First-principles data

tetragonal Sc<sub>5</sub>P<sub>4</sub>S in I4/mmm, tetragonal | r2SCAN meta-GGA | elastic constant C33: 232.0 GPa | elastic constant C44: 60.59 GPa | Poisson's ratio (Hill average): 0.215 | longitudinal speed of sound in a polycrystal: 7.673 km/s | transverse speed of sound in a polycrystal: 4.625 km/s | elastic Debye temperature: 574.9 K
trigonal Ge<sub>3</sub>Si<sub>2</sub>C in P3m1, trigonal | DFT (PBEsol) | bulk modulus: 92 GPa
PbZnVO4(OH) in Pnma | r2SCAN meta-GGA | mean electron mass: 5.40 electron masses
triclinic CuPt<sub>2</sub>TiO<sub>7</sub> in P-1, triclinic | r²SCAN+U | volume: 10.7 Å³ per atom
triclinic CuC<sub>6</sub>O<sub>6</sub>S<sub>2</sub>F<sub>4</sub>·6H<sub>2</sub>O in P-1, triclinic | r²SCAN+rVV10 | elastic constant (C45): -5.2 GPa | elastic constant (C46): 2.8 GPa | elastic constant (C56): -6.8 GPa
rhombohedral MgMn<sub>2</sub>(BO<sub>3</sub>)<sub>2</sub> in R-3, rhombohedral, at a temperature of 600 K | r²SCAN+U | frequency below which heat is carried in 100 nm grains (50%): 91 cm-1 | frequency below which heat is carried in 100 nm grains (90%): 403 cm-1
Ca2Si5N8 in Cc | HSE06 hybrid DFT | calculated band gap: 4.67 eV [observed: optical gap 4.96 eV (roughly, at an unstated temperature, by diffuse reflection, on a powder)]
monoclinic V<sub>2</sub>OS<sub>3</sub> in Pm, monoclinic | r²SCAN+rVV10 (remark: the magnetic order is undecided) | largest atomic moment: 0.91 μB | magnetisation: 0.00 T | size of the spin polarisation at Fermi level: 0.00 % | lead of parallel spins over the best other order: -2 meV per magnetic atom
orthorhombic PdGeS in Pca2<sub>1</sub>, orthorhombic | HSE06 hybrid DFT | calculated band gap: 0.51 eV
SrTiSb in I4/mmm, +0.5% biaxial strain in the (110) plane | MACE-MPA-0 (machine-learned potential) (remark: without LO-TO splitting) | top optical phonon: 164 cm⁻¹
tetragonal GaSnMoO<sub>6</sub> in P4<sub>2</sub>nm, tetragonal | r²SCAN+U and HSE06 | elastic constant (C11): 295 GPa | elastic constant (C12): 189 GPa | elastic constant (C13): 165 GPa | elastic constant (C33): 440 GPa | elastic constant (C44): 116 GPa | elastic constant (C66): 202 GPa
orthorhombic BaLaAgS<sub>3</sub> in Cmcm, orthorhombic, n-type conduction | r²SCAN + spin-orbit coupling | highest power factor over relaxation time (300 K): 4.2 ×10¹⁰ W/(m K² s) | highest power factor over relaxation time (600 K): 12 ×10¹⁰ W/(m K² s) | highest power factor over relaxation time (900 K): 20 ×10¹⁰ W/(m K² s)
Ru2FeSi in Fm-3m | r2SCAN meta-GGA | nearest neighbours (Ru–Fe): 2.54 Å | nearest neighbours (Ru–Si): 2.54 Å
orthorhombic Al<sub>2</sub>Po<sub>3</sub> in Imm2, orthorhombic | r²SCAN+rVV10 | distance to the next valence band: 1.12 eV
Sr2Mg3ZnGe4 in P-4m2 | r2SCAN meta-GGA | field gradient Vzz (Sr): 2.09 ×10²¹ V/m² | field gradient's asymmetry (Sr): 0.39 | quadrupole coupling size (Sr): 15.4 MHz | highest NQR line (Sr): 2.54 MHz | field gradient Vzz (Zn): -0.14 ×10²¹ V/m² | field gradient's asymmetry (Zn): 0.00
rhombohedral Ba<sub>2</sub>Zr<sub>7</sub>O<sub>16</sub> in R-3, rhombohedral, p-type conduction | HSE06 + spin-orbit coupling | Seebeck coefficient at 900 K (doping 1e+18 per cm³): 805 μV/K | Seebeck coefficient at 900 K (doping 1e+19 per cm³): 607 μV/K | Seebeck coefficient at 900 K (doping 1e+20 per cm³): 410 μV/K | Seebeck coefficient at 900 K (doping 1e+21 per cm³): 220 μV/K